Crystal; Space group; System; Functional; Remark; Calculated band gap E_g [eV]; experiment
orthorhombic Pb2SnSe3; Immm; -; DFT-LDA; -; 0.0; Pb2SnSe3 (alloy, Fm-3m): band gap = 0.1 eV (film, doped, 2 K, infrared Landau-level magneto-spectroscopy)
tetragonal SiS2; I4/mcm; -; rev-vdW-DF2; -; 2.5; -
monoclinic Sr2BiNbO6; C2/m; -; r2SCAN0; -; 4.0; -
rhombohedral GdLuAs2; R-3m; -; hybrid DFT (HSE06); -; 0.0; -
orthorhombic BeRuSi; Fmm2; -; hybrid DFT (HSE06); -; 0.5; -
AlGa3N4; Amm2; -; N12; -; 2.6; Al0.25Ga0.75N (alloy, amorphous): optical gap = 4.1 eV (film, from transmission cutoff near 300 nm, UV-visible transmission)
rhombohedral ZnScSe2; R-3m; fixed MgScSe2 cell; DFT (PBEsol); -; 0.0; -
monoclinic C10H20O2; P21; -; hybrid DFT (HSE06); -; 7.2; -
rhombohedral CuInAl3GaS8; R3m; -; PBEsol0; -; 2.6; -
orthorhombic TaW2; Fmmm; -; DFT (r2SCAN); -; 0.0; -
tetragonal Ba3Ti2O7; I4/mmm; -; hybrid DFT (HSE06); -; 3.4; -
orthorhombic LiCe3S6; Cmc21; -; DFT (r2SCAN); -; 0.2; -
Ag2CdSnTe4; I-42m; -; hybrid DFT (HSE06); -; 0.6; -
(110)-oriented tetragonal PdCrO4 surface; I41md; 8.9 Å thick film; HISS; doubtful; 2.2; -
orthorhombic CaGaO(BO3); Ccc2; -; hybrid DFT (HSE06); -; 5.9; -
tetragonal Ru4Pt3; I4/mmm; -; DFT (r2SCAN); -; 0.0; -
Rb2HgTcCl6; C2/m; -; hybrid DFT (HSE06); -; 2.4; -
monoclinic MgVAs2O7; P21/c; -; hybrid DFT (HSE06); -; 3.6; -
tetragonal YPd2O4; I41/a; -; DFT (r2SCAN); -; 0.0; -
monoclinic FeTaTeSe2; Pm; -; PBEsol+DMFT; not the ground state; 0.0; -
CsMg3ZnP3; Pmm2; -; hybrid DFT (HSE06); -; 2.0; -
cubic Sr6ZrO8; Fm-3m; at 4 gigapascals; r2SCAN+rVV10; -; 4.3; -
orthorhombic GdTaO3; Ima2; -; DFT (r2SCAN); -; 1.8; -
monoclinic LaTiO3Br; C2/m; -; hybrid DFT (HSE06); -; 4.6; -